{"formula": "potassium tantalum tungsten oxide K2Ta2WO9", "sg": "P3m1", "xc": "HSE", "calculated Eg [eV]": 3.17}
{"formula": "lutetium iron phosphide LuFe4P2", "sg": "P42/mnm", "xc": "r²SCAN", "calculated Eg [eV]": 0.00}
{"formula": "Na5LaP8O24", "sg": "P422", "xc": "DD-r2SCANH with spin-orbit coupling", "calculated Eg [eV]": 9.49}
{"formula": "KAlF4", "sg": "I-4m2", "xc": "HSE06@PBE", "calculated Eg [eV]": 8.93}
{"formula": "Hf2Au", "sg": "I4/mmm", "case": "+2.4% biaxial strain in the (001) plane, other dimensions held", "xc": "GGA-PBEsol", "calculated Eg [eV]": 0.00}
{"formula": "sodium lithium yttrium sulfide NaLiY2S4", "sg": "P1", "case": "Cm-ordered", "xc": "r²SCAN", "calculated Eg [eV]": 2.15}
{"formula": "ordered InSb0.25P0.75", "sg": "P-4m2", "xc": "r²SCAN", "calculated Eg [eV]": 0.24}
{"formula": "PbBrCl", "sg": "P4/nmm", "xc": "HSE", "calculated Eg [eV]": 4.16}
{"formula": "Rb2HfO3", "sg": "C2/m", "xc": "HSE", "calculated Eg [eV]": 4.92}
{"formula": "2H-WSeS", "sg": "P63mc", "xc": "HSE", "calculated Eg [eV]": 1.42, "lab value": "WSeS (P3m1): optical gap = 1.89 eV (film, 1 layer, 4 K, reflectance contrast and photoluminescence)"}
{"formula": "wurtzite boron nitride", "xc": "WC", "calculated Eg [eV]": 5.08, "lab value": "BN (phase not stated): band gap = 6.4 eV (300 K, indirect)"}
{"formula": "Au2S3", "sg": "Fdd2", "case": "(010) surface, 3.5 Å film", "xc": "GGA-PBEsol", "calculated Eg [eV]": 1.56}
{"formula": "CsBiHf2O6", "sg": "Pmc21", "xc": "HSE", "calculated Eg [eV]": 5.48}
{"formula": "cesium silver chloride Cs4AgCl5", "sg": "Amm2", "xc": "HSE", "calculated Eg [eV]": 4.19}
{"formula": "CsBr2F", "sg": "P4/mmm", "case": "+1% biaxial strain in the (001) plane", "xc": "HSE06@PBE", "calculated Eg [eV]": 3.11}
{"formula": "titanium iron antimonide Ti2Fe3Sb2", "sg": "R3m", "xc": "HSE", "calculated Eg [eV]": 0.00}
{"formula": "hexagonal diamond elemental silicon", "case": "under uniaxial strain of +1.5% in the [11-20] direction, other dimensions fixed", "xc": "GGA-PBEsol", "remark": "doubtful: the gap is so narrow that the bands may be crossed or inverted", "calculated Eg [eV]": 0.13, "lab value": "unstrained Si (4H, P63/mmc): optical gap = 1.2 eV (single crystal)"}
{"formula": "CaAlH4(BH4)", "sg": "P-42m", "xc": "HSE", "calculated Eg [eV]": 5.75}
{"formula": "KBi(CO3)2", "sg": "R-3", "xc": "DD-r2SCANH with spin-orbit coupling", "calculated Eg [eV]": 5.99}
{"formula": "LiBeGe", "sg": "P-6m2", "xc": "GGA-PBE", "calculated Eg [eV]": 0.00}
{"formula": "Ca3PSb", "sg": "Pmm2", "xc": "HSE", "remark": "doubtful: the step to a band edge, which was taken from another method's bands, may not hold here", "calculated Eg [eV]": 0.85}
{"formula": "O3-NaRhO2", "sg": "R-3m", "case": "+3% biaxial strain in the (0001) plane", "xc": "GW (G0W0@PBE)", "calculated Eg [eV]": 2.24, "lab value": "unstrained NaRhO2 (R-3m): band gap = 1.8 eV (298 K, UV-vis diffuse reflectance)"}
{"formula": "Na5LuW4O16", "sg": "I41/a", "xc": "r²SCAN", "calculated Eg [eV]": 4.98}
{"formula": "CuZnTeI", "sg": "P3m1", "xc": "HSE", "calculated Eg [eV]": 2.33}
{"formula": "Cs3Rb3Se2S4", "sg": "P-62m", "xc": "HSE", "calculated Eg [eV]": 2.07}
{"formula": "B3 beryllium selenide", "xc": "GW (G0W0@PBE)", "calculated Eg [eV]": 3.75, "lab value": "band gap = 4.3 eV (adamantine, 300 K)"}
{"formula": "barium lanthanum zinc oxide BaLa2ZnO5", "sg": "I4/mcm", "xc": "HSE", "calculated Eg [eV]": 4.66, "lab value": "optical gap = 4.7 eV (roughly, from a Tauc plot for an indirect gap, at an unstated temperature, by diffuse reflectance, on a powder)"}
{"formula": "lithium scandium sulfide LiScS2", "sg": "R-3m", "case": "+1.5% strain applied along the [1-100] axis", "xc": "PBE0", "calculated Eg [eV]": 3.16}
{"formula": "lithium indium oxide Li5InO4", "sg": "P2/m", "xc": "HSE", "calculated Eg [eV]": 5.05}
{"formula": "MgBe2N2", "sg": "P-3m1", "case": "-0.5% uniaxial strain along [0001]", "xc": "GW (G0W0@PBE)", "calculated Eg [eV]": 5.67}
{"formula": "lithium iodide", "sg": "P63mc", "xc": "GGA-PBEsol", "calculated Eg [eV]": 4.31, "lab value": "LiI (P63mc): optical gap = 6.12 eV (film, exciton spectrum)"}
{"formula": "cesium sodium phosphide CsNaP3", "sg": "Fmmm", "xc": "HSEsol", "calculated Eg [eV]": 1.18}